First-principles data

PET-OMat-S (machine-learned potential) run on Cd3Zn3S5Se (P3m1), neutral Cd vacancy (site 2 of 3), 36-atom cell, from the pure elements finished: defect formation energy = 3.41 eV
PBEsol run on Ge5Sn (I-4m2, tetragonal) (remark: doubtful) finished: density of states within about 0.2 eV of the Fermi level = 0.047 states/eV per atom
HSE06 run on Y2CCl3 (C2/m, monoclinic) finished: calculated least direct gap = 0.74 eV
HSE06 run on guanajuatite (Bi2Se3) finished: calculated least direct gap = 1.54 eV; vs lab value: Bi2Se3 (tetradymite, R-3m): band gap = 0.27 eV (298 K)
r2SCAN+rVV10 run on LiLaI2 (P3m1, trigonal) finished: density = 5.23 g/cm³, cohesive energy = 3.41 eV/atom
r2SCAN+rVV10 run on LaY3P4 (R-3m) finished: net moment = 0.00 μB/atom
r2SCAN+rVV10 run on PbI2 (P-62m) finished: density = 7.10 g/cm³, energy above competing phases = 84 meV/atom, cohesive energy = 2.65 eV/atom; vs lab value: PbI2 (2H, P-3m1): density = 6.16 g/cm³; PbI2 (P-3m1): cohesive energy = 2.02 eV per atom (heats of formation)
PET-OMAD-S+D3(BJ) (machine-learned potential) run on ScSbSeTe2, nanosheet, two layers, parallel, Se over Te finished: binding energy of the two layers = 0.444 J/m²
r2SCAN+rVV10 run on NaI(110) surface (Fm-3m, cubic) finished: surface energy = 0.28 J/m2
r²SCAN run on SrNiF6 (R-3m, rhombohedral) finished: bulk modulus = 67 GPa
evGW0 run on GeTe (P63mc, hexagonal) finished: calculated band gap = 1.61 eV; vs lab value: GeTe (R3m): optical gap = 0.8 eV (crystalline, approximate absorption edge, probably Burstein-shifted above the true gap)
PET-OMAD-S (machine-learned potential) run on Sb3AlP4 (P-4m2, tetragonal) finished: volume = 25.3 Å³/atom
r²SCAN run on Ca3MgSi2O8 (P21/c) finished: net moment = 0.00 μB/atom
r2SCAN+rVV10 run on UO2(OH)2·H2O (C2/c) finished: volume = 10.9 Å³/atom
r2SCAN, for the best-conducting or the mean polarisation run on Li4Y3Ge4 (Immm, orthorhombic) finished: energy of the lowest plasmon for the best-conducting or the mean polarisation = 14.76 eV
GFN1-xTB (tight binding) run on ordered Si0.5Ge0.5 (Pmna, orthorhombic), -3% biaxial strain in the (001) plane finished: energy relative to the unstrained cell = 16.98 meV/atom, mean in-plane stress, positive in tension = -4.051 GPa
PET-OMat-S+D3(BJ) (machine-learned potential) run on Cd4S2SeTe (Pm, monoclinic), neutral cadmium on the tellurium site (CdTe), 32-atom cell, from the pure elements finished: defect formation energy = 2.36 eV
r²SCAN run on CaBe2AsP (Pnma, orthorhombic) finished: net moment = 0.00 μB/atom
PET-OMAD-S+D3(BJ) (machine-learned potential) run on CaZn2As2 (P-3m1, trigonal), at 6 GPa finished: volume = 18.0 Å³/atom; vs lab value: CaZn2As2 (P-3m1) at ambient pressure: volume = 21.03 Å³/atom (diffraction)
r2SCAN+rVV10 run on CsHgScI6 (I-4, tetragonal) finished: energy of formation = -1.04 eV/atom
PBEsol run on rutile ZnF2, at 16 GPa finished: volume = 10.4 Å³/atom; vs lab value: ZnF2 (P42/mnm) at ambient pressure: volume = 11.55 Å³/atom (diffraction)
r²SCAN run on Ta2Ni3 (Immm, orthorhombic) finished: density = 13.27 g/cm³, energy above competing phases = 113 meV/atom, cohesive energy = 6.17 eV/atom, states at Fermi level = 0.75 per eV per atom
PET-OMat-S (machine-learned potential) run on CsCl-type MgLa, +1% uniaxial strain along [001] finished: volume = 31.3 Å³/atom; vs lab value: unstrained MgLa (Pm-3m): volume = 31.17 Å³/atom (diffraction)
PBEsol run on RhPtRuAl3 (P4mm, tetragonal) finished: volume = 13.5 Å³/atom